Computed values

r²SCAN gives a (100)-oriented ZrTi2O surface [Cc] a γ_surf of 2.02 J/m2.

Measurements on unstrained Sr2Ta2O7 (Cmcm) find a band gap of 4.6 eV. r²SCAN gives strontium pyrotantalate (Sr2Ta2O7) [C2/m] (in the unit cell of Sr2Bi2O7) a theoretical smallest direct gap of 4.773 eV.